Calculated properties

Formula, Symmetry, Functional, Bulk modulus K [GPa], experimental value
TaCoRhZn, "F-43m, cubic", r2SCAN, 214, -
Fe4Sb2O9, "Pbam, orthorhombic", r2SCAN+U, 93, -
Pd6InSb, P-6m2, PET-OMat-S (machine-learned potential), 145, -
Mg11Mn2O13, Immm, r2SCAN+U, 165, -
Nb5Pd4P4, I4/m, r2SCAN, 202, -
Sr2EuCu2RuO8, P4/mmm, r2SCAN, 148, -
HfV2N, "Cmc21, orthorhombic", MACE-MPA-0 (machine-learned potential), 180, -
LaMnC2, "Amm2, orthorhombic", r2SCAN, 125, -
B2 TaW, -, r2SCAN, 257, -
TlBi2, "P6/mmm, hexagonal", PBEsol, 48, -
Lu7YO12, "I212121, orthorhombic", r2SCAN, 161, -
La8Ge5Se, I-4, r2SCAN, 54, -
Zr2PdGe2, C2/m, r2SCAN, 149, -
TlScSe2, "R-3m, rhombohedral", r2SCAN+rVV10, 51, -
Ca2SiO4, P21/m, r2SCAN, 108, Ca2SiO4 (P21/c): bulk modulus = 103 GPa (powder)
AuNbS3, "P21/m, monoclinic", r2SCAN+rVV10, 51, -